Computed values

When In5PAs3Sb in No. 44 is calculated with HSE, the computed bandgap energy is 0.3 eV.
We ran r²SCAN on P3-type VNaS2 (remark: may be too low, without LO-TO splitting) and found that its phonon cutoff frequency is 382 cm-1.
We ran HSE on the Mg–Zr complex (Mg(In)–Zr(In)) in c-In2O3 and found that its M_tot (q = +1) is 1 Bohr magnetons and its M_tot (q = 0) is 0 Bohr magnetons.
We ran r2SCAN+SOC on holes in Pd2BaP2 in No. 123 (remark: The undoped crystal's own electrons and holes change the coefficient by 10 μV/K or more up to 10²¹ per cm³ at 300 K, up to 10²¹ at 600 K and up to 10²¹ at 900 K, and the second set's often at heavier doping and lower temperature too. Those values, of which some even have their sign reversed, hang on the overlap, and on giving electrons and holes the same relaxation time. r2SCAN can close a real gap) and found that its S (600 K, doping 1e+18 cm⁻³) is -4 μV/K, its S (600 K, doping 1e+19 cm⁻³) is -4 μV/K, its S (600 K, doping 1e+20 cm⁻³) is -4 μV/K and its S (600 K, doping 1e+21 cm⁻³) is -10 μV/K.
When AsP5 in No. 8 is calculated with r2SCAN+rVV10 and r2SCAN, the Tr(ε∞)/3 is 11.85.
When Fe5MnHf6 in No. 71 is calculated with r²SCAN, the reflectance at 450 nm is 52 %, the reflectance at 550 nm is 51 %, the reflectance at 633 nm is 54 % and the reflectance at 650 nm is 53 %.
We ran r²SCAN on SnAlNb6 in No. 38 and found that its width of the photon-energy range with hyperbolic dispersion is 0.00 eV and its absorptive part ε2 of the interband dielectric function averaged from 800 to 2500 nm is 53.
We ran r2SCAN+SOC on Fe2Rh2Pt5 in Fmmm and found that its MAE/V is 2.35 MJ/m³, its magnetocrystalline energy is 0.95 meV per magnetic atom, its magnetic anisotropy field HK is 6.8 T, its magnetic hardness parameter κ is 1.97, its theoretical limit of the magnetic energy product (BH)_max is 152 kJ/m³ and its μ₀M_spin is 0.87 T.
We ran r²SCAN on KNaCu2Se2 in P-3m1 and found that its Na quadrupolar coupling constant CQ (absolute value) is 0.370 MHz, its highest Na NQR frequency is 0.185 MHz, its electric field gradient Vzz at Cu is 10.8 ×10²¹ V/m², its electric field gradient asymmetry η at the copper nucleus is 0.00, its Cu quadrupolar coupling constant CQ (absolute value) is 57.6 MHz and its highest Cu NQR frequency is 28.8 MHz.
When PdCs2PoO6 in No. 164 is calculated with r²SCAN, the energy above hull (E_hull) is 3 meV atom⁻¹, the cohesive energy per atom is 3.50 eV/atom, the ρ is 5.56 g/cm3 and the formation energy with SOC is -0.964 eV/atom.
We ran r2SCAN+U on CoCs3F5 in No. 140 and found that its energy above hull (E_hull) is 37 meV atom⁻¹ and its ρ is 4.57 g/cm3.
When TiCaN2O8 in No. 12 is calculated with r²SCAN, the computed Eg^dir is 1.975 eV.
When Ga3AgCa3Si2 in No. 189 is calculated with r²SCAN, the E_f is -0.5 eV/atom.
In the lab, SiO2 (P41212) shows a volume of 14.40 Å³/atom (338 K, diffraction). We ran r²SCAN on low cristobalite (SiO2) and found that its mean atomic volume is 14 A^3/atom.
When a dilute Se solute in AlMnCu2 Heusler alloy in No. 225 is calculated with r²SCAN (remark: it replaces Cu; with a chemical potential of -0.13 eV for the replaced atom), the solution energy E_sol (elemental solute reference) is 1.20 eV.
We ran DSH on Sn4H8N2S2 in No. 15 (under biaxial strain of +2% in the (001) plane) and found that its computed bandgap energy is 3.6 eV.
When Sc3IrPd2 in P4/mmm is calculated with r²SCAN, the elastic constant C11 is 184 GPa, the elastic constant C12 is 107 GPa, the elastic constant C13 is 117 GPa, the elastic constant C33 is 182 GPa, the elastic constant C44 is 56.1 GPa and the elastic constant C66 is 52.9 GPa.
When Pt5Sc4Y in No. 123 is calculated with r²SCAN, the plasma energy ħω_p is 5.55 eV, the r.m.s. Fermi speed is 6.71 ×10⁵ m/s, the figure of merit ρ0λ is 11.4 ×10⁻¹⁶ Ω m², the lowest Drude plasma frequency is 2.71 eV, the maximum plasma frequency is 6.52 eV and the ρλ product along the best axis is 8.53 ×10⁻¹⁶ Ω m².
When Ba3CaMg2 in P4/mmm is calculated with r²SCAN, the cohesive energy per atom is 1.96 eV/atom and the ρ is 3.00 g/cm3.
When the (011) facet of CuNi6Zr2 in No. 12 (spin-unpolarized) is calculated with r²SCAN, the γ_surf is 2.4 J m⁻².
We ran GGA-PBEsol on Pb2SiGe3 in No. 44 and found that its near-Fermi-level density of states (DOS, window half-width ≈ 0.2 eV) is 0.318 states/eV per atom.
When holes in wurtzite CdS in No. 186 is calculated with PBEsol on HSE06 bands+SOC, the conductivity effective mass along a at room temperature is 1.2 mₑ and the transport effective mass in the c direction at room temperature is 1.5 mₑ.
We ran r²SCAN on Ag3MgSc4 in No. 47 and found that its mean atomic volume is 21 A^3/atom.
We ran HSE on La2(HPO3)3·2H2O in P-1 and found that its computed bandgap energy is 7.5 eV.
When NpMnLi2Cl8 in No. 10 is calculated with r2SCAN+U, the mean atomic volume is 24 A^3/atom.
When a native S interstitial in Cd5TeS4 in No. 119 is calculated with r2SCAN+rVV10 with HSE06 band edges, the trap level Et − Ev (+1/0) is 0.24 eV and the trap depth Ec − Et (+1/0) is 1.15 eV.
When MnLaC in No. 129 is calculated with r2SCAN+rVV10, the computed bandgap energy is 0.0 eV.
When Al2IrCo in No. 123 is calculated with r²SCAN, the average volume of cobalt atoms by Bader partitioning is 16.1 Å³, the average volume of iridium atoms by Bader partitioning is 25.1 Å³ and the average volume of aluminum atoms by Bader partitioning is 4.7 Å³.
We ran r²SCAN on IrCaSr3O6 in No. 167 and found that its magnetic moment is 0.1 μB per atom.
When C14H13N5O5S in No. 2 is calculated with HSE, the computed bandgap energy is 3.4 eV.
When the (110) surface of RuNi2Ga3 in P4/mmm (8.5 Å film) is calculated with BEEF-vdW (remark: doubtful: it includes the strain energy of another functional's geometry), the γ_surf is 1.2 J m⁻².
We ran r2SCAN+rVV10 on CuTl2SbS4 in No. 82 and found that its E_f is -0.3 eV/atom.